Calculated properties

r²SCAN+U gives BaNi$_{2}$As$_{2}$O$_{8}$ (space group R$\bar{3}$, rhombohedral) a volume per atom of 12.9 Å³/atom. Experimentally, it has a volume of 12.82 Å³/atom (diffraction).